Computed values

Be2LiCsI4Cl2 in P1 by r2SCAN+rVV10 => calculated minimum direct band gap 5.12 eV
orthorhombic barium fluoride(100) surface, F termination above F and 2 Ba by r²SCAN => γ_surf 0.50 J/m2 [lab value: BaF2 (fluorite, Fm-3m): surface energy 0.28 J/m² (controlled cleavage)]
Sr3Au3Zn8 in Immm by r²SCAN => unscreened plasma frequency 4.61 eV, RMS Fermi velocity 6.42 ×10⁵ m/s, ρ0 × λ 16.0 ×10⁻¹⁶ Ω m², lowest plasma frequency ωp 4.20 eV, highest plasma frequency ωp in any direction 5.03 eV, product of resistivity and electron mean free path along the most favourable axis 13.1 ×10⁻¹⁶ Ω m²
Cu2CdGeTe3Se in Cm, at 300 K by r2SCAN+rVV10 => lattice thermal conductivity κL in the a direction 4.5 W/mK, lattice contribution to the b-axis thermal conductivity 4.2 W/mK, κL along c 3.9 W/mK
Rb3Ac3PuS8 in R-3m by r2SCAN+rVV10 => Pu–S nearest-neighbor distance 2.73 Å, Ac–S nearest-neighbor distance 2.98 Å, Rb–S nearest-neighbor distance 3.36 Å
ZnY4C2S in P-6m2 by r²SCAN => DOS at EF 0.13 per eV per atom
NaMnSe2O8 in C2/m by r²SCAN (remark: has imaginary modes; without LO-TO splitting) => highest-frequency Γ mode without LO–TO splitting 981 cm^-1
Au3AsS3 in R3c, electrons by r2SCAN with spin–orbit coupling => Seebeck coefficient (1e+18 cm⁻³ doping, 900 K) -674 μV/K, Seebeck coefficient (1e+19 cm⁻³ doping, 900 K) -476 μV/K, Seebeck coefficient (1e+20 cm⁻³ doping, 900 K) -282 μV/K, Seebeck coefficient (1e+21 cm⁻³ doping, 900 K) -100 μV/K
ZnCdSe2 in Pnma by r2SCAN+rVV10 (remark: has imaginary modes; without LO-TO splitting) => highest-frequency Γ mode without LO–TO splitting 246 cm^-1
PtNbZr2 in P4/mmm by r²SCAN => Nb quadrupolar coupling constant CQ (absolute value) 45.9 MHz, highest Nb NQR frequency 7.66 MHz
MgSrCl4 in I41/a by r²SCAN => E_f -2.48 eV/atom
PbAlO2H2F3 in P-1 by r2SCAN+rVV10 => Pb root mean square displacement (1D RMSD) at 298 K 0.106 Å, Al root mean square displacement (1D RMSD) at 298 K 0.094 Å, O root mean square displacement (1D RMSD) at 298 K 0.102 Å, H root mean square displacement (1D RMSD) at 298 K 0.152 Å, F root mean square displacement (1D RMSD) at 298 K 0.124 Å
BaMgCu in I4/mmm by r²SCAN => resistivity–mean free path product along the worst axis 28.2 ×10⁻¹⁶ Ω m²
β-BiCsS2 by r2SCAN+rVV10 shifted to the HSE06 gap => calculated optical absorption onset relative to Eg 0.28 eV, direct absorption edge (α = 10 μm⁻¹) 3.04 eV, direct optical absorption coefficient α at λ = 589 nm 0.00 per μm, limiting efficiency of a 0.5-micrometre-thick solar cell based on the direct absorption spectrum 9.2 %
ZnPdZr6 in I4/mmm by r²SCAN => Zr 4d projected DOS at the Fermi level (states/eV per Zr atom) 0.60, Pd 4d projected DOS at the Fermi level (states/eV per Pd atom) 0.12, Zn 3d projected DOS at the Fermi level (states/eV per Zn atom) 0.008
TiSrN2 in P4/nmm, N self-interstitial by HSE => ε(1+/0) − Ev 0.80 eV, Ec − ε(1+/0) 1.16 eV
Zr2SrN3 in Immm by r²SCAN => B0 152 GPa
GdScO3 in Pnma by AM05 => spin moment per Gd atom 6.78 μB
Ni2Hf4SbAs in Pm by r²SCAN => Hf 5d projected DOS at the Fermi level (states/eV per Hf atom) 0.84, Ni 3d projected DOS at the Fermi level (states/eV per Ni atom) 0.62, Sb 5s projected DOS at the Fermi level (states/eV per Sb atom) 0.011, Sb 5p projected DOS at the Fermi level (states/eV per Sb atom) 0.11, As 4s projected DOS at the Fermi level (states/eV per As atom) 0.008, As 4p projected DOS at the Fermi level (states/eV per As atom) 0.076
Al5CoCr in P4/mmm, neutral vacancy on the Co sublattice, 28 atoms per supercell, pure elements as reference by r²SCAN => E_form 1.73 eV
CuLaSe2 in P21/c by r²SCAN => Fröhlich coupling constant α for electrons 0.923, electron-polaron binding energy Eb 21 meV, polaronic electron mass 0.49 m_e, hole Fröhlich coupling constant 0.992, polaronic binding energy of a hole 23 meV, effective mass of the hole polaron 0.52 m_e
Zn2AgBO4 in I-42m by TASK => calculated Eg^dir − Eg (TASK) 0.90 eV
CaLaCo4Ge4 in P4/mmm by r²SCAN => elastic tensor component C11 189 GPa, elastic tensor component C12 37.0 GPa, elastic tensor component C13 67.1 GPa, elastic tensor component C33 142 GPa, elastic tensor component C44 64.8 GPa, elastic tensor component C66 62.1 GPa
Cd2MgTe3 in Cc, Te-on-Cd antisite, 4a site at (0.0, 0.42, 0.0) by r2SCAN+rVV10 with HSE06 band edges => unpaired-spin count for q = +2 0.00, unpaired-spin count for q = +1 1, unpaired-spin count for q = 0 0.00, unpaired-spin count for q = -1 1, unpaired-spin count for q = -2 0.00
KPt3Ga4 in P4/mmm, (001) surface by r²SCAN => vacuum work function 2.11 eV
NaSiBO4 in P63 by r²SCAN => r²SCAN energy gap without spin-orbit interaction 6.30 eV
PdTiGe in Pnma by GGA-PBEsol => volume 15.2 A^3/atom [lab value: PdTiGe (P-62m): volume 15.52 Å³/atom (293 K, diffraction)]
TaW2S4Se2 in P3m1 by rev-vdW-DF2 => near-Fermi-level density of states (DOS, window half-width ≈ 0.2 eV) 0.321 states/eV per atom
SmK3F6 in P21/c by r²SCAN => me* (3° from c*) 0.57 m_e, me* (3° from [100]) 0.59 m_e, b-axis electron effective mass 0.60 m_e
NiV6Ge in Pm-3 by r²SCAN => unscreened plasma frequency 3.30 eV, RMS Fermi velocity 2.33 ×10⁵ m/s, ρ0 × λ 11.2 ×10⁻¹⁶ Ω m², current spin polarisation P -13 %
FeNaCs2F6 in Fm-3m by r2SCAN+U => largest atomic magnetic moment 4.10 μB, μ_0M_s 0.00 T, energy of the lowest non-ferromagnetic order relative to the ferromagnetic state -1 meV per magnetic atom
MgSrSi(100) surface in Pnma, 7.7 Å slab by HSE12s => VBM depth below vacuum 3.54 eV